Simulation summary

formula & space group & case & method & remark & computed band-gap energy [eV] & measured \\
\hline
ytterbium germanide (Yb$_2$Ge) & Pnma & - & HSE & - & 0.10 & - \\
Na4Ga3Si3O12Br & P-43n & - & HSE & - & 5.69 & - \\
YScO3 & R-3 & (10-11) surface, 13.6 Å film & GGA-PBEsol & - & 3.27 & YScO3 (amorphous): band gap = 6.0 eV (film) \\
β-acetonitrile (C$_2$H$_3$N) & Cmc2$_1$ & - & rVV10 & - & 6.18 & - \\
CuGaTeSe & Cc & - & HSE & - & 1.36 & CuGaTeSe (I-42d): band gap = 1.5 eV (film, optical transmittance and reflectance) \\
SrCu2O2 & I41/amd & -2% biaxial strain in the (100) plane & HSE & - & 3.21 & SrCu2O2 (I41/amd): band gap = 3.2 eV (p-type) \\
lead indium oxide (PbIn$_2$O$_5$) & Pnma & treated as non-magnetic & r²SCAN & - & 0.53 & - \\
promethium silver oxide (Pm$_3$AgO$_6$) & P$\bar{1}$ & - & HSE & 4f levels left out & 2.46 & - \\
chromium molybdenum phosphide (CrMoP$_2$) & P$\bar{6}$m2 & superlattice with 2/2 periodicity & vdW-DF2 & - & 0.00 & - \\
ReB2-type WB2 & P63/mmc & - & r²SCAN & - & 0.00 & - \\
InSiO$_3$ & P$\bar{3}$1m & -3% strain along the [1$\bar{1}$00] axis, no transverse cell relaxation & GGA-PBEsol & - & 2.04 & - \\
intermetallic Cs$_2$AuBi & Cmcm & under biaxial strain of +1.5% in the (001) plane & HSE & - & 1.28 & - \\
intermetallic Fe$_2$Rh$_4$ZnAl & P4/mmm & - & r²SCAN & - & 0.00 & - \\
hafnium tantalum carbide (Hf$_3$TaC$_4$) & Cmmm & - & LDA & - & 0.00 & - \\
Ti2Mo2C3 & I4/mmm & - & vdW-DF-cx & - & 0.00 & - \\
scandium iron rhodium germanide (Sc$_3$Fe$_2$RhGe$_3$) & Amm2 & - & HSE & - & 0.00 & - \\